First-principles data

Task: estimate the HSE06+D3 result for C16H8F6O6S2 (space group P-1, no. 2) (under an applied pressure of 3 GPa).
Answer: average volume per atom 10 Å3/atom
Experiment gives C16H8F6O6S2 (P-1) at ambient pressure a volume of 11.34 Å³/atom (100 K, diffraction).